DFT results

Calculations on MoGaF₆ (R-3, No. 148) with r²SCAN+U yield a site-averaged Mo spin moment (incl. induced contributions) of 3 Bohr magnetons.

Calculations on AgPd₆Fe₂ (C2/m, No. 12) with r2SCAN yield a Fe atomic magnetic moment μ(Fe) of 3.41 Bohr magnetons.

With r2SCAN, we obtain for SnSc₄Se₃ (I4/mmm, No. 139) a C11 of 187 GPa, a C12 of 25.8 GPa, a C13 of 26.8 GPa, a C33 of 182 GPa, a C44 of 35.3 GPa and a C66 of 34.8 GPa.

Calculations on BiMg₅La₆ (Cmmm, No. 65) with r2SCAN yield an ε2^inter(3 eV) of 11 and an ε2^inter(5 eV) of 5.6.

With r2SCAN, we obtain for ScC (I4/mmm, No. 139) a mean atomic volume of 14 Å3/atom.

Calculations on TaTi₂La₂RbO₁₀ (P4mm, No. 99) with r2SCAN yield a ΔE_hull of 24 meV/atom, a cohesive energy of 6.77 eV atom⁻¹, a ρ_calc of 5.84 g/cm3 and a DFT+SOC formation energy of -3.373 eV atom⁻¹.

Calculations on Pd₉Mn₂Y (P4/mmm, No. 123) with r²SCAN, with independent particles yield an extinction coefficient κ of the film at a wavelength of 365 nm of 2.77 and a film RI at 365 nm of 2.16.

Calculations on P-4m2 Si3Ge(110) [diamond structure (100)] on P63/mmc WSe2(0001), fit 2 with r²SCAN+rVV10 with HSE06 band edges yield a VBO (Si₃Ge relative to WSe₂) of 0.573 eV and a CBO (Si₃Ge relative to WSe₂) of -0.0172 eV.

With r²SCAN+rVV10, we obtain for TiSi₂(001) [Fddd] grown on Ru(0001) [P6₃/mmc], fit 2 a separation work of 5.35 J m-2, a shortest nearest-neighbor distance across the interface of 2.47 angstrom and an interfacial contact potential of -1.36 eV.

With r2SCAN, we obtain for IrKO₂ (P6₃/mmc, No. 194) a mean atomic volume of 13 Å3/atom.

With r2SCAN, we obtain for a film, in (001) orientation, of NiPd₂ (~12 Å slab cut parallel to {110} of the cubic parent structure, with Pt occupying the outermost Pd sites) an electronic DOS in a window of about ±0.2 eV centered on the Fermi energy of 1.133 states/eV per atom, a spin polarization near EF of -71.62 % and a maximum site-projected spin moment of 1.080 Bohr magnetons.

With r²SCAN+rVV10, we obtain for melt-quenched amorphous 67.5SnO₂·32.5In₂O₃ (remark: a learned potential made the glass) a density d of 6.70 g/cm3.

With HSE06, we obtain for the Pt₂B(010) surface (Pnnm, No. 58) (d_slab = 5.6 Å) a work function of 5.1 eV.

Calculations on Cu3VSe2S2 (Cmm2) with r2SCAN yield a number of 3p electrons per sulfur atom in filled states of 4.7 and a centre of gravity of the occupied S 3p states with respect to the top of the valence band of -4.02 eV.

With r2SCAN, we obtain for Ca3GaP3 (Cmce) (at 300 K) a frequency ω at which the normalized cumulative κL of 100 nm grains reaches 50% of 56 1/cm and a frequency ω at which the normalized cumulative κL of 100 nm grains reaches 90% of 174 1/cm.

With r²SCAN+rVV10 shifted to the HSE06 gap, we obtain for C₁₄H₁₃CuN₅O₂ (P-1, No. 2) a long-wavelength index of refraction of 1.86, an electronic dielectric constant of 3.45, an optical constant n at 589 nm of 1.93, an optical birefringence (λ → ∞) of 0.390, a Δn(589 nm) of 0.447 and an Abbe's number of 15.

Calculations on C7H14N2O4 (P-1) with r²SCAN+rVV10 yield a mean atomic volume of 8 Å3/atom.

With PBEsol, we obtain for InSe (P4₁2₁2, No. 92) a threshold energy for strong absorption (10 per micrometer) of 1.786 eV, a R at 589 nm of 41.30 %, an optical constant n at 589 nm of 3.975, an imaginary part of the refractive index at 589 nm of 1.530, an optical constant n at 193 nm of 1.344 and an imaginary part of the refractive index at 193 nm of 1.635.

With LDA, we obtain for PoSe₃ (Im-3m, No. 229) (remark: doubtful: the k-mesh, or the interpolation on it, may be too coarse) an electronic DOS in a window of about ±0.4 eV centered on the Fermi energy of 0.431 states/eV per atom.

With r2SCAN, we obtain for GaZn₄Sr₅ (P4/mmm, No. 123) (remark: metallic, and in good metals electrons carry most of the heat) a Pugh's ratio B/G of 1.50, a P-wave velocity VP of 3.55 km s⁻¹, a sound velocity vT (shear mode) of 2.11 km s⁻¹, an average sound speed v_avg of 2.34 km s⁻¹, a Debye temp. of 226 K and a theoretical minimum κL of 0.46 W/m-K.

Calculations on the GaAuBa(110) surface (P2₁3, No. 198) (Ba-terminated, with GaAuBa beneath) with r2SCAN yield a scalar surface stress ½ Tr f (positive if tensile) of 0.4 N/m.

With rMS-RPBEl, we obtain for TaTiRu4Rh2Al4 (I4mm) a calculated VBM–CBM gap of 0.0 eV.

With PBEsol, we obtain for AgCu8 (P-31m) (+0.5% uniaxial strain along [1-100]) a mean atomic volume of 12 Å3/atom.

With PBE0, we obtain for TiZrO₄ (C2/m, No. 12) a calculated VBM–CBM gap of 5.1 eV. In the lab, TiZrO4 (alloy, Pbcn) shows a band gap of 3.65 eV (diffuse reflectance at room temperature).

Calculations on O vacancy in Lu2ZrO5 (Cmcm) (site 8f at 0 0.05 0.62) with r²SCAN with HSE06 band edges yield a transition level ε(+2/+1) measured from the VBM of 3.09 eV, a transition level ε(+2/+1) measured down from the CBM of 2.71 eV, a transition level ε(+1/0) measured from the VBM of 4.11 eV, a donor ionization energy (+1/0) of 1.69 eV, an acceptor ionization energy (0/-1) of 5.23 eV and a transition level ε(0/-1) measured down from the CBM of 0.57 eV.

Calculations on Ba2CuO2Cl (R-3m) with r2SCAN yield a ΔE_hull of 0.0 meV/atom, a cohesive energy of 4.85 eV atom⁻¹ and a ρ_calc of 4.48 g/cm3.

With r²SCAN+U, we obtain for Ca2CoWO6 (R3) an ab-plane hole mass of 3.3 m_e and a hole effective mass along c of 6.8 m_e.

With r²SCAN+rVV10, we obtain for C₁₅H₁₃N₅O₂ (Pc, No. 7) a mean Bader atomic volume of carbon of 10.0 Å3, a mean Bader atomic volume of hydrogen of 5.9 Å3, a mean Bader atomic volume of oxygen of 18.7 Å3 and a mean Bader atomic volume of nitrogen of 12.6 Å3.

Calculations on In₂AlAg (Amm2, No. 38) with mBEEF yield an electronic DOS in a window of about ±0.2 eV centered on the Fermi energy of 0.364 states/eV per atom and a mean Fermi speed of 11.13 10⁵ m/s.

With r2SCAN, we obtain for VS (Cmcm) an axial thermal expansivity (1/a)(da/dT) at 300 K of 10.4 ppm/°C, a thermal expansion coefficient along the b axis at 300 K of 9.6 ppm/°C and an axial thermal expansivity αc at 300 K of 10.3 ppm/°C.

Calculations on V₂TiCaO₈ (I-4m2, No. 119) (with the lattice vectors of CaZrV₂O₈) with r2SCAN (remark: doubtful: two programs disagree under PBEsol) yield a softest optical mode frequency at q = 0 (negative if unstable) of -134.3 1/cm.

With PBEsol, we obtain for ZnHgSSe (P3m1) (-3% biaxial strain in the (10-10) plane) (remark: without LO-TO splitting) a highest-frequency Γ mode without LO–TO splitting of 312 1/cm.